Simulation summary

| formula | symmetry | system | theory | result | measured |
|---|---|---|---|---|---|
| MnP-type NiSi | - | - | PBEsol+DMFT | γel 1.178 mJ/(mol K²) | Sommerfeld coefficient = 1.73 mJ/(mol K²) |
| monoclinic Ca₅BaTe₆ | #12 | - | r2SCAN+rVV10 | lattice vibrational entropy at 50 K 77 J/(mol K); lattice vibrational entropy at 100 K 208 J/(mol K); lattice vibrational entropy at 200 K 389 J/(mol K); lattice vibrational entropy at 298 K 503 J/(mol K); lattice vibrational entropy at 600 K 709 J/(mol K); lattice vibrational entropy at 1000 K 862 J/(mol K) | - |
| monoclinic Au₂AsTe | #8 | - | r2SCAN+rVV10 | energy above the hull (EAH) 87 meV per atom; cohesive energy per atom 3.26 eV/atom; D(EF) 0.31 per eV per atom; bare electronic specific heat coefficient γ 2.88 mJ/(mol K²); density 10.53 g/cm^3; spin-orbit-corrected formation energy per atom 0.039 eV/atom | - |
| MgNi2Sn | Fm-3m | - | r2SCAN | constant-volume heat capacity at 50 K 28.8 J/(mol K); constant-volume heat capacity at 100 K 62.4 J/(mol K); constant-volume heat capacity at 200 K 86.8 J/(mol K); constant-volume heat capacity at 298 K 93.6 J/(mol K); constant-volume heat capacity at 600 K 98.0 J/(mol K); constant-volume heat capacity at 1000 K 99.2 J/(mol K) | - |
| tetragonal FeTi₃As₂ | #115 | - | r2SCAN | energy above the hull (EAH) 45 meV per atom; cohesive energy per atom 4.88 eV/atom; D(EF) 0.70 per eV per atom; bare electronic specific heat coefficient γ 9.90 mJ/(mol K²); density 6.40 g/cm^3 | - |
| tetragonal CuNi₅ | #123 | - | r2SCAN | energy above the hull (EAH) 24 meV per atom; cohesive energy per atom 4.50 eV/atom; D(EF) 1.13 per eV per atom; bare electronic specific heat coefficient γ 15.90 mJ/(mol K²); density 9.28 g/cm^3 | - |
| Sn3SeS3 | P21/m | - | r2SCAN+rVV10 | lattice vibrational entropy at 50 K 50.4 J/(mol K); lattice vibrational entropy at 100 K 114.1 J/(mol K); lattice vibrational entropy at 200 K 209.3 J/(mol K); lattice vibrational entropy at 298 K 273.0 J/(mol K); lattice vibrational entropy at 600 K 391.3 J/(mol K); lattice vibrational entropy at 1000 K 480.2 J/(mol K) | - |
| Hg2(HF2)F4 | C2/m | - | r2SCAN | energy above the hull (EAH) 61 meV per atom; cohesive energy per atom 2.36 eV/atom; D(EF) 0.26 per eV per atom; bare electronic specific heat coefficient γ 5.58 mJ/(mol K²); density 5.82 g/cm^3; spin-orbit-corrected formation energy per atom -1.410 eV/atom | - |
| monoclinic Co₂Ca₂N₃ | #12 | at 10 GPa | PBEsol+DMFT | γel 17.955 mJ/(mol K²) | - |
| trigonal Ga₂Pt₂ScY | #164 | - | r2SCAN | energy above the hull (EAH) 13 meV per atom; cohesive energy per atom 5.36 eV/atom; D(EF) 0.45 per eV per atom; bare electronic specific heat coefficient γ 6.42 mJ/(mol K²); density 9.92 g/cm^3; spin-orbit-corrected formation energy per atom -1.157 eV/atom | - |
| Al2CrS4 | P-1 | - | r2SCAN | constant-volume heat capacity at 50 K 23.8 J/(mol K); constant-volume heat capacity at 100 K 72.1 J/(mol K); constant-volume heat capacity at 200 K 130.9 J/(mol K); constant-volume heat capacity at 298 K 152.6 J/(mol K); constant-volume heat capacity at 600 K 168.7 J/(mol K); constant-volume heat capacity at 1000 K 172.2 J/(mol K) | - |
| B19 PtTi | #51 | - | PBEsol+DMFT | γel 5.690 mJ/(mol K²) | - |
| tetragonal InPO₄ | #141 | - | PET-OMAD-S (machine-learned potential) | lowest optical-branch frequency at the BZ center (negative for an imaginary mode) 94.72 cm⁻¹; linear CTE α_avg (300 K) 6.894 ×10⁻⁶ K⁻¹; CTE perpendicular to c at 300 K 8.044 ×10⁻⁶ K⁻¹; αc at 300 K 4.596 ×10⁻⁶ K⁻¹; Grüneisen parameter at 300 K 1.119; Cp at 300 K 103.02 J/(mol K) | - |
| rhombohedral Cr₃Zn₃O₈ | #166 | - | r2SCAN, quasi-harmonic to first order, at constant pressure, with the electrons' part, if any | constant-pressure heat capacity Cp at 300 K computed with the r2SCAN functional 272 J/(mol K) | - |
| trigonal Ni₂₅Ge₉ | #147 | - | r2SCAN | energy above the hull (EAH) 39 meV per atom; cohesive energy per atom 4.66 eV/atom; D(EF) 0.63 per eV per atom; bare electronic specific heat coefficient γ 50.3 mJ/(mol K²); density 9.14 g/cm^3 | - |
| cubic VSi | #198 | - | PBEsol | lowest optical-branch frequency at the BZ center (negative for an imaginary mode) 166.9 cm⁻¹; linear CTE α_avg (300 K) 7.132 ×10⁻⁶ K⁻¹; Grüneisen parameter at 300 K 1.478; Cp at 300 K 43.72 J/(mol K); S at 298.15 K 43.36 J/(mol K) | - |
| monoclinic AuSc₃Ge₃ | #12 | - | r2SCAN | energy above the hull (EAH) 51 meV per atom; cohesive energy per atom 4.67 eV/atom; D(EF) 0.45 per eV per atom; bare electronic specific heat coefficient γ 7.49 mJ/(mol K²); density 6.90 g/cm^3; spin-orbit-corrected formation energy per atom -0.808 eV/atom | - |
| Al2WO6 | P42/mnm | - | r2SCAN | constant-volume heat capacity at 50 K 10.8 J/(mol K); constant-volume heat capacity at 100 K 40.5 J/(mol K); constant-volume heat capacity at 200 K 108.9 J/(mol K); constant-volume heat capacity at 298 K 152.1 J/(mol K); constant-volume heat capacity at 600 K 200.7 J/(mol K); constant-volume heat capacity at 1000 K 215.1 J/(mol K) | - |
| ZrPdAs2 | P4/nmm | - | r2SCAN | energy above the hull (EAH) 61 meV per atom; cohesive energy per atom 4.68 eV/atom; D(EF) 0.58 per eV per atom; bare electronic specific heat coefficient γ 5.52 mJ/(mol K²); density 8.18 g/cm^3 | - |
| tetragonal AlZnMn₂ | #123 | - | r2SCAN | energy above the hull (EAH) 23 meV per atom; cohesive energy per atom 3.08 eV/atom; D(EF) 0.52 per eV per atom; bare electronic specific heat coefficient γ 4.88 mJ/(mol K²); density 5.95 g/cm^3 | - |
| hexagonal Na₂O₂ | #189 | - | r2SCAN | constant-volume heat capacity at 50 K 9.6 J/(mol K); constant-volume heat capacity at 100 K 38.8 J/(mol K); constant-volume heat capacity at 200 K 71.6 J/(mol K); constant-volume heat capacity at 298 K 83.6 J/(mol K); constant-volume heat capacity at 600 K 94.8 J/(mol K); constant-volume heat capacity at 1000 K 98.0 J/(mol K) | heat capacity = 89.24 J/(mol K) (298 K) |
| hexagonal Ti₄SiC₂Sb | #187 | - | r2SCAN | energy above the hull (EAH) 49 meV per atom; cohesive energy per atom 5.94 eV/atom; D(EF) 0.47 per eV per atom; bare electronic specific heat coefficient γ 8.88 mJ/(mol K²); density 5.46 g/cm^3; spin-orbit-corrected formation energy per atom -0.790 eV/atom | - |
| Zr2TiZn2 | Cmmm | - | r2SCAN | energy above the hull (EAH) 80 meV per atom; cohesive energy per atom 3.98 eV/atom; D(EF) 0.94 per eV per atom; bare electronic specific heat coefficient γ 11.05 mJ/(mol K²); density 6.37 g/cm^3 | - |
| tetragonal PdFeO₄ | #109 | - | r2SCAN+U | lattice vibrational entropy at 50 K 4.2 J/(mol K); lattice vibrational entropy at 100 K 21.0 J/(mol K); lattice vibrational entropy at 200 K 64.8 J/(mol K); lattice vibrational entropy at 298 K 105.0 J/(mol K); lattice vibrational entropy at 600 K 194.4 J/(mol K); lattice vibrational entropy at 1000 K 267.0 J/(mol K) | - |
| orthorhombic Zn₂PtMg | #62 | - | r2SCAN | energy above the hull (EAH) 23 meV per atom; cohesive energy per atom 3.11 eV/atom; D(EF) 0.35 per eV per atom; bare electronic specific heat coefficient γ 3.28 mJ/(mol K²); density 8.64 g/cm^3; spin-orbit-corrected formation energy per atom -0.512 eV/atom | - |
| monoclinic In₃Sr₂Ge₂ | #12 | - | r2SCAN | energy above the hull (EAH) 88 meV per atom; cohesive energy per atom 3.10 eV/atom; D(EF) 0.43 per eV per atom; bare electronic specific heat coefficient γ 7.00 mJ/(mol K²); density 5.85 g/cm^3 | - |
| MoRh2Cu | Pmmn | - | r2SCAN | energy above the hull (EAH) 43 meV per atom; cohesive energy per atom 5.25 eV/atom; D(EF) 0.46 per eV per atom; bare electronic specific heat coefficient γ 4.28 mJ/(mol K²); density 11.17 g/cm^3 | - |
| V2In | I4/mmm | - | PET-OMAD-S (machine-learned potential) | lowest optical-branch frequency at the BZ center (negative for an imaginary mode) 158.0 cm⁻¹; linear CTE α_avg (300 K) 8.835 ×10⁻⁶ K⁻¹; Grüneisen parameter at 300 K 1.454; Cp at 300 K 70.65 J/(mol K); S at 298.15 K 91.35 J/(mol K) | - |
| monoclinic IrCuPbO₅ | #15 | - | r2SCAN | energy above the hull (EAH) 80 meV per atom; cohesive energy per atom 4.38 eV/atom; D(EF) 0.15 per eV per atom; bare electronic specific heat coefficient γ 2.88 mJ/(mol K²); density 8.64 g/cm^3; spin-orbit-corrected formation energy per atom -0.847 eV/atom | - |
| triclinic Au₂Ag₂Cu₇ | #2 | - | r2SCAN | energy above the hull (EAH) 116 meV per atom; cohesive energy per atom 3.54 eV/atom; D(EF) 0.28 per eV per atom; bare electronic specific heat coefficient γ 7.4 mJ/(mol K²); density 11.31 g/cm^3; spin-orbit-corrected formation energy per atom 0.076 eV/atom | - |
| DyAgO2 | R-3m | - | r2SCAN, harmonic | upper-to-lower edge frequency ratio of the lowest phonon band gap (r2SCAN, 1 if no gap) 1.27; E_ZPE (r2SCAN) 50.0 meV per atom; lattice vibrational entropy (r2SCAN, T = 298 K) 115.6 J/(mol K) | - |
| tetragonal FeIr₈ | #139 | - | PBEsol+DMFT | γel 27.549 mJ/(mol K²) | - |